DFT results

formula & symmetry & system & lab value & theory & atomic volume [Å^3/atom] \\
\hline
Yb$_3$Cu$_6$Sn$_5$ & No. 71 & - & volume = 19.66 Å³/atom (diffraction) & r2SCAN meta-GGA & 19 \\
BaCo$_2$F$_6$ & No. 162 & ε_[11$\bar{2}$0] = +1.6%, uniaxial & - & DFT (PBEsol) & 15 \\